| crystal | space group | case | experimental value | theory | result |
|---|---|---|---|---|---|
| ordered Mg0.5Cd0.5PbP2 | I-4, #82 | - | - | LMBJ | calculated direct band gap 0.588 eV |
| Ag1 Cs2 F6 Rh1 | Fm-3m, #225 | - | - | MN15-L | calculated direct band gap 2.355 eV |
| Ba2 Bi1 K1 O5 | Immm, #71 | biaxially strained by -1.5% in the (010) plane | - | HSE06 | calculated direct band gap 3.238 eV; strain energy 4.731 meV/atom; average in-plane stress (tensile positive) -2.746 GPa |
| S5 Sb4 | P21, #4 | at 3 gigapascals | - | N12-SX | calculated direct band gap 1.744 eV |
| Cl6 Pb2 Rb1 Tl1 | R3, #146 | in the KTlPb2Cl6 lattice | - | HSE06 | calculated direct band gap 3.644 eV |
| Ba2Nb2O7 | C2/m | +1.5% uniaxial strain along [010] | - | mBEEF | calculated direct band gap 4.988 eV |
| Ag1 F6 Na1 Pt1 | P312, #149 | - | - | r2SCAN | calculated direct band gap 2.256 eV |
| C6H4BCl3N2Te | C2/m, #12 | in the C6H4BCl3N2Se lattice | - | DD-r2SCANH | calculated direct band gap 2.891 eV |
| ordered Hg0.6Zn0.4Se0.2Te0.8 | R3m, #160 | - | - | TASK | calculated direct band gap 0.324 eV |
| chalcopyrite copper gallium sulfide | I-42d, #122 | - | band gap = 2.43 eV (chalcopyrite), hole mass = 0.69 m_e (single crystal, Hall-effect analysis) | HSE06 | calculated direct band gap 2.197 eV; hole effective mass (harmonic mean over directions) 0.504 m_e |
| Al2 F8 Hf1 | C2/m, #12 | biaxially strained by -1% in the (010) plane | - | evGW@r2SCAN | calculated direct band gap 7.683 eV |
| wurtzite-kesterite copper zinc silicon sulfide | - | - | Cu2ZnSiS4 (wurtz-stannite, Pmn21): smallest direct gap = 3.32 eV (300 K) | HSE12s | calculated direct band gap 3.364 eV |
| Ruddlesden–Popper Sr4Ti3O10 | - | under biaxial strain of +1.6% in the (110) plane, other dimensions fixed | - | AM05 | calculated direct band gap 2.065 eV |
| Al2B4N3As3 | Amm2 | - | - | HSE06+D3(BJ) | calculated direct band gap 1.450 eV |
| ordered GeSe0.5Te0.5 | - | free-standing 2D crystal, uniaxially strained by +3% along a shortest lattice vector, transverse dimensions unchanged | - | HSE06 | calculated direct band gap 1.174 eV; hole effective mass (harmonic mean over directions) 0.156 m_e |
| SiN2 | Pa-3 | - | - | DD-PBE0 | calculated direct band gap 7.566 eV |
| ordered La2Si0.5Ge0.5Br2 | P2/m, #10 | +2.4% [100]/[010] shear strain | - | HSE06+D3 | calculated direct band gap 0.673 eV; strain energy 1.536 meV/atom; τ 0.601 GPa |
| Ge2 N2 O1 | Cmc21, #36 | ε_[010] = -2%, uniaxial | - | LDA | calculated direct band gap 3.465 eV |
| beta-silver cadmium iodide | I-42m, #121 | - | - | GFN1-xTB (tight binding) | calculated direct band gap 2.742 eV |
| La3BiS3 | C2/m | - | - | HSE06 | calculated direct band gap 1.526 eV |
| Ge1 S2 Se4 Sn2 | P3m1, #156 | in the NbSn2S2Se4 lattice | - | r2SCAN+rVV10 | calculated direct band gap 0.662 eV |
| ordered Mg0.5Zn0.5Se | R3m, #160 | under biaxial strain of +3% in the (0001) plane, other dimensions fixed | - | SOGGA11-X | calculated direct band gap 4.149 eV |
| Al6 In1 P7 | R3m, #160 | ε_[11-20] = -2%, uniaxial | - | HSE06 | calculated direct band gap 2.822 eV; strain energy 3.544 meV/atom; uniaxial stress (+ tensile, − compressive) -2.682 GPa |
| ordered Hg0.4Zn0.6S0.2Se0.8 | R3m, #160 | biaxially strained by +1.2% in the (11-20) plane | - | HSE06 | calculated direct band gap 0.714 eV; strain energy 2.322 meV/atom; average in-plane stress (tensile positive) 1.238 GPa |